First-principles data

## O3-type sodium cobalt oxide
DFT-PBEsol results
frequency of the lowest Γ-point optical mode (negative values denote imaginary frequencies): 197.5 1/cm
lattice thermal conductivity at 300 K, averaged over x, y and z: 36.08 W/mK
phonon thermal conductivity perpendicular to the c-axis at 300 K: 47.58 W/mK
c-axis lattice thermal conductivity at 300 K: 13.08 W/mK
lattice thermal conductivity (κxx + κyy + κzz)/3 at 300 K with one isotope per element: 36.11 W/mK
experimental value: thermal conductivity = 37 W/(m K) (in the basal plane, 300 K)

## Pt2Pd (I4/mmm), (110) surface, 3.9 Å film
MS-B86bl results
E_vac − EF: 5.44 eV

## ZnSiAsP (#9), C_P
r²SCAN with HSE06 band edges results
acceptor ionization energy (0/-1): 0.03 eV
Ec − ε(0/-1): 1.78 eV

## a-Hf0.1667Si0.1667O0.6667, Ca_Hf
DFT-HSE06 results
remark: this method missed its lab check; a learned potential made the glass
σ[ε_vert(-1→-2) − E_VBM] over sites: 0.42 eV